{"compound": "BeHg3S4", "space_group": "I-42m, No. 121", "method": "HSE06 hybrid DFT", "calculated smallest direct gap [eV]": 1.401, "hole mass (harmonic mean over directions) [m_e]": 0.293}
{"compound": "magnesium tantalate", "space_group": "Amm2, No. 38", "method": "HISS", "calculated smallest direct gap [eV]": 6.408, "shear modulus (Hill average) [GPa]": 19.70, "Young's modulus (Hill average) [GPa]": 53.64, "Poisson's ratio (Hill average)": 0.361, "longitudinal speed of sound in a polycrystal [km/s]": 4.166, "transverse speed of sound in a polycrystal [km/s]": 1.941, "experimental value": "MgTa2O6 (P42/mnm): optical gap = 4.28 eV (at an unstated temperature, from the absorption edge in transmission, on a single crystal)"}
{"compound": "SnC5Si2", "space_group": "I-4, No. 82", "method": "HISS", "calculated smallest direct gap [eV]": 2.215}
{"compound": "K8NaLi3P4", "space_group": "Imm2", "method": "HSE06 hybrid DFT", "calculated smallest direct gap [eV]": 1.176}
{"compound": "Sr2AsI", "system": "(11-20) thin film, approximately 9 Å thick, indexed in the ordered unit cell, with N on the outermost As sites", "method": "HSE06 hybrid DFT", "calculated smallest direct gap [eV]": 1.587}
{"compound": "TeOF2", "space_group": "Pca21, No. 29", "method": "MGGAC", "calculated smallest direct gap [eV]": 4.188}
{"compound": "CsHHfF6", "space_group": "P1", "system": "on the lattice of TlHHfF6", "method": "HSE06 hybrid DFT", "calculated smallest direct gap [eV]": 9.151}
{"compound": "GeSc2Te4", "space_group": "I-4, No. 82", "system": "fixed GeIn2Te4 cell", "method": "M06-2X", "calculated smallest direct gap [eV]": 3.254}
{"compound": "chalcopyrite copper gallium telluride", "system": "-3% uniaxial deformation along [110]", "method": "r²SCAN+SOC", "calculated smallest direct gap [eV]": 0.494, "experimental value": "unstrained CuGaTe2 (chalcopyrite, I-42d): band gap = 1.23 eV"}
{"compound": "MgPb4S5", "space_group": "R-3m, No. 166", "method": "r2SCAN meta-GGA", "calculated smallest direct gap [eV]": 0.934}
{"compound": "delafossite ScCuO2", "space_group": "R-3m", "method": "GLLB-SC", "calculated smallest direct gap [eV]": 4.868, "experimental value": "optical gap = 3.88 eV (3-layer polytype, powder, UV-vis absorption spectra)"}
{"compound": "O1-nickel dioxide", "system": "+0.8% uniaxial deformation along [1-100]", "method": "HSE06+D3", "calculated smallest direct gap [eV]": 2.796, "energy relative to the unstrained cell [meV/atom]": 0.705, "uniaxial stress, positive in tension [GPa]": 2.895}